Reported measurements

KZn2BBr2O3 (R32, hexagonal axes, Z = 3, 293 K, X-ray diffraction) by measurement -> unit cell volume 601.2 Å³, or 22.27 Å³ per atom
MgAs4 (P41212, 20 atoms per cell, X-ray diffraction) by measurement -> unit cell volume 458.1 Å³, or 22.91 Å³ per atom
Au2Pb (C15 (Cu2Mg type), Fd-3m, Z = 8) by measurement -> unit cell volume 494.9 Å³, or 20.62 Å³ per atom
KGeNO (Pca21, 16 atoms per cell) by measurement -> unit cell volume 241.1 Å³, or 15.07 Å³ per atom
KBi2 (Fd-3m, Z = 8, synchrotron powder XRD) by measurement -> unit cell volume 857.6 Å³, or 35.74 Å³ per atom
K2ReCl6 (K2PtCl6 type, Fm-3m, Z = 4, 120 K) by measurement -> unit cell volume 939.8 Å³, or 26.10 Å³ per atom
Ce3Ni2B2N3 (I4/mmm, 20 atoms per cell, 295 K, X-ray powder diffraction) by measurement -> unit cell volume 258.1 Å³, or 12.90 Å³ per atom
NpP2O7 (α, Pa-3, 40 atoms per cell, cubic) by measurement -> unit cell volume 633 Å³, or 15.82 Å³ per atom
Hf (β, A2 (bcc), Im-3m, 2 atoms per cell, high-temperature phase) by measurement -> unit cell volume 47.24 Å³, or 23.62 Å³ per atom
SrTiO3 (cubic perovskite, Pm-3m, Z = 1, single crystal, XRD) by measurement -> unit cell volume 59.55 Å³, or 11.91 Å³ per atom
FeSb2S4 (orthorhombic berthierite, Pnma, 28 atoms per cell, Pnma setting, powder XRD) by measurement -> unit cell volume 606.4 Å³, or 21.66 Å³ per atom
C9H9NO2 (P-1, Z = 2, 150 K, diffraction) by measurement -> unit cell volume 387.2 Å³, or 9.22 Å³ per atom